DFT results

Formula & Symmetry & Case & Functional & Electronic heat capacity coefficient γ [mJ/(mol K²)] & observed \\
\hline
SrRhNiSb2 & P4/nmm & (100) surface, 4.5 Å film & PBEsol+DMFT & 13.430 & - \\
Mn2HfP2 & - & (100) thin film, about 8 Å thick (on the ordered crystal's own axes), with Fe for the outermost Mn & PBEsol+DMFT & 13.090 & - \\
Al3Co2Nb & P4/mmm, tetragonal & (110) face, 4.0 Å film & PBEsol+DMFT & 13.560 & - \\
Zn2Ni5Cu & I4/mmm, tetragonal & on the lattice of CuNi5Al2 & PBEsol+DMFT & 42.248 & - \\
V4Ag3CuO12 & Immm, orthorhombic & -1.5% biaxial strain in the (001) plane & PBEsol+DMFT & 46.24 & - \\
D019 Co3Mo & - & -1% uniaxial strain along [1-100] & PBEsol+DMFT & 17.804 & - \\
Al7Ti & P2/m, monoclinic & - & PBEsol+DMFT & 10.584 & - \\
Ga3CoLa3Ge2 & P-62m, hexagonal & - & PBEsol+DMFT & 12.186 & - \\
CuCo3Ti4 & Pmmm, orthorhombic & - & PBEsol+DMFT & 31.208 & - \\
Co3Ti & R-3m, rhombohedral & - & PBEsol+DMFT & 24.972 & - \\
PbSn2Fe3 & Amm2, orthorhombic & - & PBEsol+DMFT & 239.52 & - \\
Rh6Ca2B & Fm-3m, cubic & (111) face, 4.7 Å film & PBEsol+DMFT & 30.006 & - \\
TiHf3C2N2 & P4mm, tetragonal & - & PBEsol+DMFT & 5.128 & - \\
InPd2 & Pnma, orthorhombic & (001) face, 4.1 Å film & PBEsol+DMFT & 2.784 & - \\
TiTa2C3 & Immm, orthorhombic & - & PBEsol+DMFT & 4.422 & - \\
Sn2NbS2Se4 & P3m1, trigonal & -1.2% biaxial strain in the (0001) plane & PBEsol+DMFT & 12.492 & - \\
GaMo2C MAX phase & - & +1% biaxial strain in the (0001) plane & PBEsol+DMFT & 5.904 & - \\
Co5MoWTi & Amm2, orthorhombic & - & PBEsol+DMFT & 32.304 & - \\
PtCo3 & Pmmn, orthorhombic & - & PBEsol+DMFT & 64.20 & - \\
VSn3S2Se6 & P3m1 & - & PBEsol+DMFT & 84.47 & - \\
RuKO3 & R-3, rhombohedral & +1.5% biaxial strain in the (0001) plane & PBEsol+DMFT & 6.585 & - \\
AlPd2La & R-3m, rhombohedral & - & PBEsol+DMFT & 4.884 & - \\
PtCo2Nb & P4/mmm, tetragonal & - & PBEsol+DMFT & 17.516 & - \\
A15 V3Ge & Pm-3n & +2.4% shear strain between [001] and [110] & PBEsol+DMFT & 23.796 & V3Ge (Pm-3n): Sommerfeld coefficient 32.32 mJ/(mol K²) (by relaxation calorimetry, on a polycrystal) \\
ScTiV2P2 & I4mm & - & PBEsol+DMFT & 6.594 & - \\
ZnCoSc & Imma, orthorhombic & - & PBEsol+DMFT & 5.400 & - \\
AlMo & Cm, monoclinic & - & PBEsol+DMFT & 4.292 & - \\
Cu2Co5Ru & Immm, orthorhombic & +4.5% shear strain between [001] and [100] & PBEsol+DMFT & 134.32 & - \\
Nb2Co7 & C2/m & - & PBEsol+DMFT & 61.371 & - \\
V2ScMgN & P4/mmm, tetragonal & - & PBEsol+DMFT & 16.205 & - \\
Al4Ru3 & R-3m, rhombohedral & - & PBEsol+DMFT & 7.791 & - \\
FeV5 & P4/mmm, tetragonal & on the lattice of Ta5Fe & PBEsol+DMFT & 40.776 & - \\